tetragonal InGaSb2 (100) [zincblende (110)]/chalcopyrite CuInTe2 (110) heterointerface | r2SCAN+rVV10 (remark: not checked against measurements) | valence band lineup (InGaSb2 measured from CuInTe2) 0.17 eV | conduction band lineup (InGaSb2 measured from CuInTe2) -0.26 eV
orthorhombic divanadium pentoxide (V2O5) [Cmcm, #63] | r2SCAN+rVV10 | V/N 14.0 Å^3/atom; vs expt.: V2O5 (Pmmn): volume = 12.65 Å³/atom (diffraction)
hexagonal Sr5InGa5 [P-6m2, #187] | DFT-r2SCAN | Ga 4p orbital occupancy per atom 2.5 | Ga 4p-band center vs. EF (occupied states) -2.52 eV
TiCo2NiSi2 [Pmn21], (100) surface, 3.6 Å film | DFT (LDA) | surface ionization potential (IP) 4.12 eV
RePt2 [P-3m1] | optB86b-vdW | E_f -0.07 eV/atom
monoclinic Pb9Cu4Se9S2 [C2/m, #12] | DFT-r2SCAN | E_f -0.51 eV/atom
tetragonal hafnium monosulfide (HfS) [I4_1md, #109] | BEEF-vdW | lowest q = 0 optical phonon frequency ν_opt (minus sign if imaginary) 120.6 cm-1
apatite-type barium vanadate chloride | DFT-r2SCAN | vibrational free energy at 50 K 59 meV atom⁻¹ | vibrational free energy at 100 K 56 meV atom⁻¹ | vibrational free energy at 200 K 41 meV atom⁻¹ | vibrational free energy at 298 K 18 meV atom⁻¹ | vibrational free energy at 600 K -91 meV atom⁻¹ | vibrational free energy at 1000 K -290 meV atom⁻¹
monoclinic NaO2Cl [C2/c, #15], +1% uniaxial deformation along [001] | DFT-PBEsol | lowest q = 0 optical phonon frequency ν_opt (minus sign if imaginary) 64.80 cm-1 | average electronic part of the relative permittivity 2.677 | directionally averaged long-wavelength refractive index 1.636
Sr3LaTi2O8 [P1] | r2SCAN+U | stiffness coefficient c44 60.6 GPa | stiffness coefficient c55 33.7 GPa | stiffness coefficient c66 84.0 GPa | stiffness coefficient c14 1.8 GPa | stiffness coefficient c15 -10.4 GPa | stiffness coefficient c16 5.2 GPa
tetragonal LaAg2Ga2 [I4/mmm, #139] | DFT-r2SCAN | electronic density of states at the Fermi level N(EF) 0.47 per eV per atom
amorphous As29Ge28Se43 | r2SCAN+rVV10 (remark: a learned potential made the glass) | density 4.55 g/cc
V4MoMn [P4/mmm] | DFT-r2SCAN | density 7.32 g/cc | energy above the lowest-energy combination of other phases 28 meV atom⁻¹ | cohesive energy Ec 4.69 eV/atom | D(EF) 0.91 per eV per atom
h-ZrRuAs | DFT-r2SCAN | perceptual lightness L* 77 | a* 1 | CIE b* 0.00 | C*ab 1
orthorhombic VCr [Imma, #74], (010) slab, 8.1 Å thick | DFT-r2SCAN | work function Φ 4.72 eV
monoclinic CuInW2O8 [C2/c, #15], Mg(Cu) center | r2SCAN with HSE06 band edges (remark: further charges may be stable) | (0/+1) thermodynamic transition level above the valence band edge 1.61 eV | (0/+1) thermodynamic transition level below the conduction band edge 0.07 eV
tetragonal AgGa4AlSe8 [P-42m, #111] | r2SCAN+SOC | directional harmonic mean hole mass ⟨1/mh*⟩⁻¹ 0.895 m0
hexagonal BN (0001)/tetragonal CuAlS2 (101) heterointerface | r2SCAN+rVV10 with HSE06 band edges | valence band lineup (BN measured from CuAlS2) -0.310 eV | conduction band lineup (BN measured from CuAlS2) 2.07 eV
tetragonal ZrScTi2Ni8In4 [I4/mmm, #139], same cell size and shape as ZrScTi2Ni8Al4 | DFT-PBEsol | average DOS within approximately ±0.4 eV of the Fermi level 0.666 states/eV per atom
tetragonal Zn3S2Te [I-4m2, #119], +1.2% isotropic strain within the (001) plane | Stillinger-Weber (force field) | E_strain 2.750 meV atom⁻¹ | mean in-plane stress (negative in compression) 1.579 GPa
hexagonal La3Pd2ZnIn3 [P-62m, #189], (10-10) slab, La termination above Pd | DFT-r2SCAN | work function Φ 2.75 eV
rhombohedral KGdTeSe [R3m, #160] | r2SCAN+rVV10 | theoretical minimum vertical gap between the valence and conduction bands 1.82 eV | theoretical Eg^SOC 1.49 eV
cubic HoNi4Au [F-43m, #216] | DFT-r2SCAN | electronic density of states at the Fermi level N(EF) 0.83 per eV per atom
trigonal GeHf2Te3 [P-3m1, #164] | DFT-r2SCAN | average DOS within approximately ±0.2 eV of the Fermi level 0.646 states/eV per atom